Nb-Mo-Fe compound Nb6Mo3Fe in P2_1/m, monoclinic by DFT-r2SCAN → energy above hull 49 meV/atom, cohesive energy 6.06 eV/atom, states at Fermi level 0.70 per eV per atom, unenhanced Sommerfeld coefficient 16.6 mJ/(mol K²), density 9.03 g/cm³
Y2MnFeSi2 in P-4m2 by DFT-r2SCAN → energy above hull 58 meV/atom, cohesive energy 4.84 eV/atom, states at Fermi level 0.59 per eV per atom, unenhanced Sommerfeld coefficient 8.40 mJ/(mol K²), density 5.10 g/cm³
Y2Sc2BiSb (yttrium scandium bismuth antimonide) in I4mm, tetragonal by r²SCAN+rVV10 → energy above hull 22 meV/atom, cohesive energy 4.64 eV/atom, states at Fermi level 0.79 per eV per atom, unenhanced Sommerfeld coefficient 11.16 mJ/(mol K²), density 6.31 g/cm³, formation energy with spin-orbit coupling -0.881 eV/atom
Zr4N in Cmce by DFT-r2SCAN → energy above hull 0.0 meV/atom, cohesive energy 6.34 eV/atom, states at Fermi level 0.55 per eV per atom, unenhanced Sommerfeld coefficient 6.55 mJ/(mol K²), density 6.44 g/cm³
Sr-Pd-Au-Ga compound Sr2PdAu4Ga3 in P-4m2, tetragonal by DFT-r2SCAN → energy above hull 82 meV/atom, cohesive energy 3.60 eV/atom, states at Fermi level 0.39 per eV per atom, unenhanced Sommerfeld coefficient 9.1 mJ/(mol K²), density 9.93 g/cm³, formation energy with spin-orbit coupling -0.620 eV/atom
Y-Ag-Al compound Y3Ag3Al8 in Immm, orthorhombic by DFT-r2SCAN → energy above hull 24 meV/atom, cohesive energy 3.96 eV/atom, states at Fermi level 0.30 per eV per atom, unenhanced Sommerfeld coefficient 9.9 mJ/(mol K²), density 4.95 g/cm³
Y5PdTe4 (yttrium palladium telluride) in I4/m, tetragonal by r²SCAN+rVV10 → energy above hull 30 meV/atom, cohesive energy 5.03 eV/atom, states at Fermi level 0.61 per eV per atom, unenhanced Sommerfeld coefficient 14.3 mJ/(mol K²), density 6.22 g/cm³, formation energy with spin-orbit coupling -1.406 eV/atom
Y-Mg-Pd compound Y2Mg3Pd2 in C2/m, monoclinic by DFT-r2SCAN → energy above hull 6 meV/atom, cohesive energy 3.67 eV/atom, states at Fermi level 0.51 per eV per atom, unenhanced Sommerfeld coefficient 8.33 mJ/(mol K²), density 5.04 g/cm³
Ca-Pt-Zn-Ga compound Ca2Pt4ZnGa3 in P-4m2, tetragonal by DFT-r2SCAN → energy above hull 0.0 meV/atom, cohesive energy 4.61 eV/atom, states at Fermi level 0.35 per eV per atom, unenhanced Sommerfeld coefficient 8.3 mJ/(mol K²), density 10.21 g/cm³, formation energy with spin-orbit coupling -0.902 eV/atom
Tl3CeMn2Se6 (thallium cerium manganese selenide) in C2/m, monoclinic by r²SCAN+rVV10 → energy above hull 29 meV/atom, cohesive energy 3.82 eV/atom, states at Fermi level 0.45 per eV per atom, unenhanced Sommerfeld coefficient 12.7 mJ/(mol K²), density 7.19 g/cm³, formation energy with spin-orbit coupling -0.915 eV/atom
Sc2Ir5GaB2 in P4/mbm by DFT-r2SCAN → energy above hull 0.0 meV/atom, cohesive energy 6.80 eV/atom, states at Fermi level 0.11 per eV per atom, unenhanced Sommerfeld coefficient 2.7 mJ/(mol K²), density 14.24 g/cm³, formation energy with spin-orbit coupling -0.892 eV/atom
CuSc7Cl12 in R-3 by DFT-r2SCAN → energy above hull 0.0 meV/atom, cohesive energy 4.41 eV/atom, states at Fermi level 0.36 per eV per atom, unenhanced Sommerfeld coefficient 17.2 mJ/(mol K²), density 2.91 g/cm³
Y-Pb compound Y5Pb3 in P6_3/mcm, hexagonal by DFT-r2SCAN → energy above hull 0.0 meV/atom, cohesive energy 4.38 eV/atom, states at Fermi level 0.50 per eV per atom, unenhanced Sommerfeld coefficient 9.44 mJ/(mol K²), density 7.52 g/cm³, formation energy with spin-orbit coupling -0.760 eV/atom [expt.: formation enthalpy -518.4 kJ/mol (high-temperature direct synthesis calorimetry)]
In-Ga-Sn compound In3Ga7Sn2 in P2/m, monoclinic by DFT-r2SCAN → energy above hull 141 meV/atom, cohesive energy 2.66 eV/atom, states at Fermi level 0.43 per eV per atom, unenhanced Sommerfeld coefficient 12.0 mJ/(mol K²), density 6.49 g/cm³, formation energy with spin-orbit coupling 0.142 eV/atom
Ca-Pd-Bi compound CaPd6Bi2 in P-3m1, trigonal by DFT-r2SCAN → energy above hull 59 meV/atom, cohesive energy 3.84 eV/atom, states at Fermi level 0.49 per eV per atom, unenhanced Sommerfeld coefficient 10.35 mJ/(mol K²), density 10.72 g/cm³, formation energy with spin-orbit coupling -0.322 eV/atom
V-Pt-Ga compound VPt8Ga2 in C2/m, monoclinic by DFT-r2SCAN → energy above hull 90 meV/atom, cohesive energy 5.51 eV/atom, states at Fermi level 0.82 per eV per atom, unenhanced Sommerfeld coefficient 21.1 mJ/(mol K²), density 17.68 g/cm³, formation energy with spin-orbit coupling -0.418 eV/atom
Sc2HfNbO (scandium hafnium niobium oxide) in P4/mmm, tetragonal by DFT-r2SCAN → energy above hull 121 meV/atom, cohesive energy 5.90 eV/atom, states at Fermi level 0.62 per eV per atom, unenhanced Sommerfeld coefficient 7.30 mJ/(mol K²), density 7.26 g/cm³, formation energy with spin-orbit coupling -1.165 eV/atom
UTaB4 in P6/mmm by DFT-r2SCAN → energy above hull 0.0 meV/atom, cohesive energy 7.14 eV/atom, states at Fermi level 0.36 per eV per atom, unenhanced Sommerfeld coefficient 5.04 mJ/(mol K²), density 12.66 g/cm³, formation energy with spin-orbit coupling -0.794 eV/atom
Sm-Co-In compound SmCoIn5 in P4/mmm, tetragonal by DFT-r2SCAN → energy above hull 1 meV/atom, states at Fermi level 0.31 per eV per atom, unenhanced Sommerfeld coefficient 5.18 mJ/(mol K²), density 8.32 g/cm³
Y6ZnS4 (yttrium zinc sulfide) in Cmcm, orthorhombic by DFT-r2SCAN → energy above hull 0.0 meV/atom, cohesive energy 5.21 eV/atom, states at Fermi level 0.56 per eV per atom, unenhanced Sommerfeld coefficient 14.5 mJ/(mol K²), density 4.77 g/cm³
YMgZn2Ga2 in P-3m1 by DFT-r2SCAN → energy above hull 15 meV/atom, cohesive energy 2.86 eV/atom, states at Fermi level 0.27 per eV per atom, unenhanced Sommerfeld coefficient 3.78 mJ/(mol K²), density 5.77 g/cm³
Ta2Ni2GeSi in Pmc21 by DFT-r2SCAN → energy above hull 0.0 meV/atom, cohesive energy 6.21 eV/atom, states at Fermi level 0.50 per eV per atom, unenhanced Sommerfeld coefficient 7.02 mJ/(mol K²), density 11.79 g/cm³, formation energy with spin-orbit coupling -0.582 eV/atom
Ta-Ni-Ir-Zn compound TaNiIrZn in I-4m2, tetragonal by DFT-r2SCAN → energy above hull 14 meV/atom, cohesive energy 5.76 eV/atom, states at Fermi level 0.15 per eV per atom, unenhanced Sommerfeld coefficient 1.44 mJ/(mol K²), density 14.89 g/cm³, formation energy with spin-orbit coupling -0.464 eV/atom
Ni4Rh in I4/mmm by DFT-r2SCAN → energy above hull 30 meV/atom, cohesive energy 4.78 eV/atom, states at Fermi level 1.11 per eV per atom, unenhanced Sommerfeld coefficient 13.10 mJ/(mol K²), density 9.90 g/cm³